rhombohedral chromium vanadium fluoride (CrVF6) [R-3] (600 K) was studied in r2SCAN+U, where its 100 × F_cubic/F_harmonic at classical thermal displacements equals 25, its percentage contribution of four-phonon processes to the scattering of heat-carrying phonons equals 14 and its percentage of lattice thermal conductivity from wave-like tunnelling equals 11.
the NbSn2/Si (110) interface was studied in r2SCAN meta-GGA, where its interfacial energy γ equals 0.91 J m-2.
amorphous Ta2O5–Nb2O5–ZrO2–La2O3 (59.5 mol% Ta2O5, 16.2 mol% Nb2O5, 19.8 mol% ZrO2, 4.5 mol% La2O3) was studied in r2SCAN+rVV10 (remark: a learned potential made the glass), where its mass per unit volume equals 6.80 g/cc.
Within r2SCAN meta-GGA, orthorhombic CdBe4S2Se3 [Imm2] (-3% uniaxial strain parallel to [010]) is found to have an atomic volume of 17.7 Å³/atom.
Within r2SCAN+rVV10, orthorhombic SrGa2Te2Se2 [Cccm] is found to have a calculated VBM–CBM gap of 1.30 eV.
Within r2SCAN meta-GGA, orthorhombic CaB3O5(OH) [Pna21] is found to have a me* of 0.68 mₑ.
Al at the Mg position (AlMg) in columbite-type magnesium niobate (in the growth limit that most favours this defect) was studied in r2SCAN with HSE06 band edges (remark: further charges may be stable), where its formation energy in the +1 charge state with the Fermi level at the valence band maximum equals -3.84 eV and its formation energy in the 0 charge state with the Fermi level at the valence band maximum equals 0.45 eV.
Within r2SCAN meta-GGA, tetragonal Sc-Mg-Ir-Pt compound ScMgIrPt [P4mm] is found to have an intraband plasma frequency of 3.42 eV, an rms band velocity at the Fermi level of 6.02 ×10⁵ m/s, a ρ0λ product of 27.4 ×10⁻¹⁶ Ω m², a lowest Drude plasma frequency of 3.12 eV, a maximum plasma frequency of 3.94 eV and a resistivity × MFP along the best axis of 19.9 ×10⁻¹⁶ Ω m².
Bi2PtO6 [P212121] was studied in r2SCAN+rVV10, where its enthalpy of formation equals -1.01 eV/atom.
trigonal lithium thallium chromium chloride (LiTl2CrCl6) [P-3m1] was studied in r2SCAN+U+rVV10, where its 6s-projected electron count per Tl site in the occupied bands equals 2.0, its mean energy of the filled thallium 6s states measured from the valence band edge equals -2.74 eV, its 6p-projected electron count per Tl site in the occupied bands equals 0.7, its 3d-projected electron count per Cr site in the occupied bands equals 4.5, its mean energy of the filled chromium 3d states measured from the valence band edge equals -1.98 eV and its 3p-projected electron count per Cl site in the occupied bands equals 5.5.
Within r2SCAN+rVV10, a (010)-oriented orthorhombic Sc-Zn-Sn compound Sc6Zn5Sn surface [Cmmm] (21.3-Å-thick slab) is found to have a work function Φ of 3.86 eV.
orthorhombic Ag2HgSnSe2S2 [Fmm2] was studied in r2SCAN+rVV10, where its shear modulus μ equals 11.7 GPa, its E-modulus equals 32.5 GPa, its Poisson's ratio σ equals 0.40, its theoretical density equals 6.06 g/cc, its bulk modulus under hydrostatic loading equals 51.7 GPa and its elastic anisotropy (universal index) equals 1.2.
Within r2SCAN+rVV10, Pnma CaTiO3(001) on F-43m GaAs(110) is found to have an interface separation energy of 1.24 J m-2, a minimum distance across the interface d_min of 1.97 Å and a potential step due to the interface dipole of -1.74 eV.
In experiments on LaCoO3 (C2/c), the volume is 11.11 Å³/atom (diffraction). LaCoO3 [C2/c] was studied in r2SCAN+U, where its atomic volume equals 11.6 Å³/atom.
amorphous Ge47Sb21Te32 was studied in r2SCAN with HSE06's shift (remark: a learned potential made the glass), where its refractive index at 1550 nm equals 5.077.
Within r2SCAN+rVV10, rhombohedral Pt2BrCl [R3m] is found to have a calculated direct band gap with SOC of 1.22 eV.
Within r2SCAN+rVV10, the GaAs (110)/ZnGeAs2 (110) heterojunction (remark: not checked against measurements) is found to have a hole barrier from GaAs into ZnGeAs2 of -0.12 eV and an electron barrier from ZnGeAs2 into GaAs of 0.21 eV.
Within HSE06 hybrid DFT, CsNaPtP2 [Cmcm] is found to have a calculated VBM–CBM gap of 0.96 eV.
An Al interstitial (Al_i) in rhombohedral potassium lithium aluminum hydride (K2LiAlH6) [R-3m] was studied in r2SCAN with HSE06 band edges (remark: further charges may be stable), where its (1+/0) thermodynamic transition level above the valence band edge equals 2.99 eV, its (1+/0) thermodynamic transition level below the conduction band edge equals 0.70 eV, its (0/1-) thermodynamic transition level above the valence band edge equals 3.32 eV and its (0/1-) thermodynamic transition level below the conduction band edge equals 0.37 eV.
monoclinic lanthanum sesquichloride (La2Cl3) [C2/m] was studied in r2SCAN+rVV10 shifted to the HSE06 gap, where its calculated onset–gap separation (E_onset − E_gap) equals 0.14 eV, its direct optical absorption onset E_onset at 10 μm⁻¹ equals 1.34 eV, its 589 nm absorption coefficient due to k-conserving transitions equals 31 per μm and its photovoltaic efficiency limit of a 0.5 μm film from direct optical transitions equals 24.3 %.
Within DFT (PBEsol), La2Ni2Ga [Immm] is found to have an enthalpy of formation of -0.47 eV/atom.
Within TPSS, orthorhombic magnesium mercury oxide (MgHg3O4) [Pmmm] is found to have a DOS near EF (about ±0.2 eV) of 0.211 states/eV per atom.
Within TPSS, cubic hafnium zirconium oxide (Hf3ZrO) [Pm-3m] is found to have an atomic volume of 18.1 Å³/atom.
Within r2SCAN meta-GGA, MoPt2GeSi2 [Pmc21] is found to have a L* of 73, an a* coordinate in CIELAB color space of 2, a b* (CIELAB color) of 0.00 and a CIELAB chroma C* of 2.